## Hf2Fe2Ir2ZnAl (P-4m2)
DFT-r2SCAN results
cell volume per atom: 15.1 Å³/atom

## RbSbSe2 (P-1)
r2SCAN+rVV10 results
electron effective mass m*: 0.70 m_0

## Ba2In6Sn3 (No. 189)
DFT-r2SCAN results
Ba 5d contribution to N(EF) in states per eV per Ba atom: 0.42
In 5s contribution to N(EF) in states per eV per In atom: 0.17
In 5p contribution to N(EF) in states per eV per In atom: 0.25
Sn 5s contribution to N(EF) in states per eV per Sn atom: 0.076
Sn 5p contribution to N(EF) in states per eV per Sn atom: 0.43

## NaRaIrH6 (No. 216)
DFT-r2SCAN results
non-SOC r2SCAN band gap: 3.55 eV

## Cd2AgZn (No. 6)
PET-OMAD-S (machine-learned potential) results
cell volume per atom: 17.8 Å³/atom

## Ag2SiSe3 (No. 14), Se-on-Si antisite defect (Se_Si), in the growth that favours it most
r2SCAN with HSE06 band edges results
remark: further charges may be stable
defect formation enthalpy with the Fermi energy at midgap: 1.16 eV

## Rb2ZrCl6 (No. 148)
DFT-r2SCAN results
cell volume per atom: 29.6 Å³/atom
lab value: Rb2ZrCl6 (Fm-3m): volume = 29.29 Å³/atom (diffraction)

## Na4Ni(P2O7)F2 (No. 74)
r2SCAN+U results
single-crystal elastic constant C44: 33.1 GPa
single-crystal elastic constant C55: 28.5 GPa
single-crystal elastic constant C66: 24.9 GPa

## CoNi5Ir6 (No. 71)
DFT-r2SCAN results
resistivity–mean free path product along the worst axis: 11.1 ×10⁻¹⁶ Ω m²
spin polarization of the current: 4 %

## Hf4CAs2N (No. 164)
DFT-r2SCAN results
incompressibility: 185 GPa

## SrIrP (No. 198), holes in the valence band
r2SCAN+SOC results
remark: The undoped crystal's own electrons and holes change the coefficient by 10 μV/K or more up to 10²¹ per cm³ at 300 K, up to 10²¹ at 600 K and up to 10²¹ at 900 K, and the second set's often at heavier doping and lower temperature too. Those values hang on the overlap, and on giving electrons and holes the same relaxation time. r2SCAN can close a real gap. HSE06 gives these bands no gap
maximum PF/τ at room temperature: 0.10 ×10¹⁰ W/(m K² s)
maximum PF/τ at 600 K: 0.53 ×10¹⁰ W/(m K² s)
maximum PF/τ at 900 K: 1.8 ×10¹⁰ W/(m K² s)

## ordered Ba0.5Sr1.5MgAs2 (No. 8), on the lattice of BaSr3Mg2P4
evGW@r2SCAN results
computed minimum direct band gap: 1.951 eV

## Ba4AlAs4 (No. 137)
r2SCAN+rVV10 results
NN Al–As separation: 2.50 Å
NN Ba–Al separation: 3.31 Å

## ScVO4 (No. 63)
DFT-r2SCAN results
frequency of the highest polar LO mode: 1016 cm^-1

## BaTi5O11 (No. 14), Ti-site vacancy (V_Ti), site 4e at 0.49 0.17 0.07
r2SCAN with HSE06 band edges results
number of unpaired spins in charge state +2: 0.00
number of unpaired spins in charge state 0: 0.00
number of unpaired spins in charge state -1: 1
number of unpaired spins in charge state -2: 0.00
number of unpaired spins in charge state -4: 0.00

## La2Ag2O5 (No. 12)
DFT-r2SCAN results
formation energy per atom: -2.11 eV per atom

## C10H5F4MnO2 (P-1)
r2SCAN+rVV10 shifted to the HSE06 gap results
refractive index at 589 nm normal to the ac plane: 1.76
real part of the refractive index at 589 nm with the electric field 34° off the a axis: 1.82
refractive index (589 nm, 33° from c): 1.87

## ordered BaTe0.5Se0.25S0.25 (No. 10)
DFT-r2SCAN results
dE_g/dT at room temperature: -0.41 meV/K
band gap ZPR: -97 meV
vibrational correction to the energy gap at room temperature including zero-point motion: -180 meV
change in band gap from 0 to 300 K: -83 meV
average electronic permittivity εel: 5.10

## Ba2YAuO6 (No. 225), conduction electrons
HSE06+SOC results
Seebeck coefficient at 600 K and a carrier concentration of 1e+18 cm⁻³: -726 μV/K
Seebeck coefficient at 600 K and a carrier concentration of 1e+19 cm⁻³: -528 μV/K
Seebeck coefficient at 600 K and a carrier concentration of 1e+20 cm⁻³: -331 μV/K
Seebeck coefficient at 600 K and a carrier concentration of 1e+21 cm⁻³: -146 μV/K

## RbAgMnCl4 (No. 11)
r2SCAN+U+rVV10 results
energy above the convex hull: 73 meV atom⁻¹
ρ_calc: 3.47 g/cm³

## InSbSSe2 (No. 156)
PBE0 results
computed minimum direct band gap: 1.448 eV

## MnAl (No. 123), spins 120° spiral
DFT (LDA) results
mean density of states in a window of roughly ±0.4 eV centred on EF: 1.034 states/eV per atom
maximum site-projected spin moment: 1.883 μB
energy relative to the ferromagnetically initialized state: 139.8 meV per Mn atom
lab value: MnAl (τ, P4/mmm): ordered moment = 1.94 μB (for Mn)

## ordered AlP0.6As0.4 (No. 8), Sb at the P position (Sb_P) (site 2 of 3), 1 in 15
DFT-HSE06 results
computed largest Eg near the Fermi energy: 2.031 eV
computed E_LUMO − E_HOMO: 2.031 eV

## Zr5GaSn3(10-11) surface (No. 193), top layer a half layer of Zr2Ga, then Sn
DFT-r2SCAN results
E_surf: 1.74 J/m^2

## K2SrSnTe4 (No. 121), +1.5% uniaxial strain along [100]
DFT-r2SCAN results
softest optical mode frequency at q = 0 (negative if unstable): 48.65 cm^-1
mean electronic dielectric constant ε∞: 5.857
directionally averaged long-wavelength refractive index: 2.420

## Ba2CaCrN4 (Pmmn)
r2SCAN shifted to the HSE06 gap results
n (E ∥ a, λ = 589 nm): 2.70
refractive index along the b axis at 589 nm: 2.77
refractive index n in the crystallographic c direction at λ = 589 nm: 2.67

## SrGaAlSe4 (P4/nbm)
r2SCAN+rVV10 results
average self-force constant of Sr: 56 N/m
average self-force constant of Ga: 157 N/m
average self-force constant of Al: 184 N/m
average self-force constant of Se: 122 N/m

## Cu3TiF8 (No. 21)
DFT-HSE06 results
computed bandgap Eg for a single spin orientation: 2.70 eV

## Sc6SiSe5(010) surface (No. 12), 17.2 Å film
DFT-r2SCAN results
work function φ: 2.92 eV

## Ca3MoN4 (No. 31)
DFT-r2SCAN results
computed energy gap of the non-polar reference: 1.59 eV

## wurtzite-derived Mg2SbN3 (No. 36), Si at the Sb position (Si_Sb)
r2SCAN with HSE06 band edges results
luminescence band width at room temperature for capture of an electron by the defect with charge 0: 0.49 eV

## Se2F (No. 1)
DFT-HSE06 results
computed min. direct gap: 1.71 eV
computed fundamental gap including spin–orbit effects: 1.13 eV